Computed values

orthorhombic PdVTi₂ (Ama2, no. 40) by r2SCAN + SOC => anisotropy constant K 0.26 MJ/m³, magnetocrystalline anisotropy energy 0.10 meV per magnetic atom
monoclinic Ni₂Fe (C2/m, no. 12) by r2SCAN + SOC => anisotropy constant K 0.095 MJ/m³, magnetocrystalline anisotropy energy 0.0065 meV per magnetic atom, magnetocrystalline anisotropy field μ₀H_A 0.15 T, hardness parameter κ 0.22, BH_max limit 172 kJ/m³, spin magnetization μ₀M 1.58 T; vs observed: Ni2Fe (alloy, Fm-3m): saturation moment per atom = 1.444 μB (2 K, SQUID)
tetragonal MnCs₃Cl₇ (P4/mbm, no. 127) by r2SCAN + SOC => anisotropy constant K -0.0057 MJ/m³, magnetocrystalline anisotropy energy -0.012 meV per magnetic atom, spin magnetization μ₀M 0.10 T
monoclinic RuInCa₂O₆ (C2/m, no. 12) by r2SCAN + SOC => anisotropy constant K 0.098 MJ/m³, magnetocrystalline anisotropy energy 0.075 meV per magnetic atom
tetragonal Ru₂FeV₃ (P4/mmm, no. 123) by r2SCAN + SOC => anisotropy constant K -0.19 MJ/m³, magnetocrystalline anisotropy energy -0.046 meV per magnetic atom, spin magnetization μ₀M 0.10 T
tetragonal Au₄Ag₄Mn (I4/mmm, no. 139) by r2SCAN + SOC => anisotropy constant K 0.31 MJ/m³, magnetocrystalline anisotropy energy 0.30 meV per magnetic atom
cubic TaMnCu₆Se₈ (F4̄3m, no. 216) by r2SCAN + SOC => anisotropy constant K 0.0071 MJ/m³, magnetocrystalline anisotropy energy 0.016 meV per magnetic atom
WCo2Ni (I4/mmm) by r2SCAN + SOC => anisotropy constant K 2.56 MJ/m³, magnetocrystalline anisotropy energy 0.37 meV per magnetic atom
Mn2Mo3O8 (P63mc) by r2SCAN + SOC => anisotropy constant K 0.14 MJ/m³, magnetocrystalline anisotropy energy 0.063 meV per magnetic atom
Sc2Mn2C3 (C2/m) by r2SCAN + SOC => anisotropy constant K 0.34 MJ/m³, magnetocrystalline anisotropy energy 0.086 meV per magnetic atom
orthorhombic dicobalt silicide by r2SCAN + SOC => anisotropy constant K 0.36 MJ/m³, magnetocrystalline anisotropy energy 0.035 meV per magnetic atom, magnetocrystalline anisotropy field μ₀H_A 1.6 T, hardness parameter κ 1.19, BH_max limit 64 kJ/m³, spin magnetization μ₀M 0.57 T
monoclinic AuPt₆Fe₂ (C2/m, no. 12) by r2SCAN + SOC => anisotropy constant K 3.05 MJ/m³, magnetocrystalline anisotropy energy 1.3 meV per magnetic atom, magnetocrystalline anisotropy field μ₀H_A 10 T, hardness parameter κ 2.65, BH_max limit 109 kJ/m³, spin magnetization μ₀M 0.74 T
tetragonal Pt₁₂VY₃ (P4/mmm, no. 123) by r2SCAN + SOC => anisotropy constant K 2.03 MJ/m³, magnetocrystalline anisotropy energy 3.4 meV per magnetic atom
monoclinic Co₄Fe₃V₂ (C2/m, no. 12) by r2SCAN + SOC => anisotropy constant K 0.72 MJ/m³, magnetocrystalline anisotropy energy 0.053 meV per magnetic atom, magnetocrystalline anisotropy field μ₀H_A 1.3 T, hardness parameter κ 0.71, BH_max limit 360 kJ/m³, spin magnetization μ₀M 1.34 T
orthorhombic CrCd₂LiF₈ (Cmmm, no. 65) by r2SCAN + SOC => anisotropy constant K 0.016 MJ/m³, magnetocrystalline anisotropy energy 0.015 meV per magnetic atom, spin magnetization μ₀M 0.22 T
hexagonal Au₃Pd₂Mn₃ (P6̄2m, no. 189) by r2SCAN + SOC => anisotropy constant K 0.98 MJ/m³, magnetocrystalline anisotropy energy 0.26 meV per magnetic atom